[r2SCAN+rVV10] PdSiS [P2_13]: mean atomic volume = 16.3 Å3/atom
[DFT-r2SCAN] Sc5CuIn3 [P63/mcm]: mean atomic volume = 22.1 Å3/atom
[DFT-r2SCAN] Ti3Fe2In [P4/mmm]: mean atomic volume = 14.9 Å3/atom
[DFT-r2SCAN] PtEuBa2O6 [Fm-3m]: mean atomic volume = 15.0 Å3/atom
[DFT-r2SCAN] Zn2AuHf [P4/mmm]: mean atomic volume = 16.9 Å3/atom
[r2SCAN+rVV10] PtRu2 [P-62m]: mean atomic volume = 14.0 Å3/atom
[DFT-r2SCAN] Ru3In4NaO14 [C2]: mean atomic volume = 11.9 Å3/atom
[PET-OMat-S (machine-learned potential)] Rh9Ta2Zr [P-3m1], +1% axial strain in the [11-20] direction: mean atomic volume = 15.0 Å3/atom
[SevenNet-l3i5 (machine-learned potential)] Al3Cu3Pt [R3m]: mean atomic volume = 13.8 Å3/atom
[DFT-HSE06] GaSc4YN6 [P3m1]: mean atomic volume = 11.5 Å3/atom
[DFT-HSE06] Ti3Po2O10 [P-1]: mean atomic volume = 11.8 Å3/atom
[BEEF-vdW] NbMoCu2Al4 [C2]: mean atomic volume = 15.0 Å3/atom
[r2SCAN+rVV10] UPa2Rb2Te6 [C2/m]: mean atomic volume = 40.2 Å3/atom
[DFT-r2SCAN] ordered ZnSe0.375Te0.625 [P3m1]: mean atomic volume = 26.4 Å3/atom
[PET-OMat-S (machine-learned potential)] Ga2BP3 [P3m1], under biaxial strain of -2.25% in the (0001) plane: mean atomic volume = 17.0 Å3/atom
[r2SCAN+D3(BJ)] Sc2ZnSiO6 [R3]: mean atomic volume = 10.1 Å3/atom
[DFT-r2SCAN] YAl2B28 [P1]: mean atomic volume = 8.0 Å3/atom
[DFT-r2SCAN] AgMn3Cr8S16 [R3m]: mean atomic volume = 18.6 Å3/atom
[r2SCAN+rVV10] LaTlI [R-3m]: mean atomic volume = 37.0 Å3/atom
[PET-OMat-S (machine-learned potential)] Mo6NiTa2 [C2/m]: mean atomic volume = 15.8 Å3/atom
[DFT-r2SCAN] AlCu4La2Si3 [P-4m2]: mean atomic volume = 17.3 Å3/atom
[DFT-r2SCAN] NiZrGe [P-62m]: mean atomic volume = 15.6 Å3/atom
[DFT-PBEsol] Ga2InP3 [C2]: mean atomic volume = 21.7 Å3/atom
[vdW-DF3-opt2] paraelectric SbSI [Pnma]: mean atomic volume = 29.5 Å3/atom; vs experiment: volume = 29.73 Å³/atom (diffraction)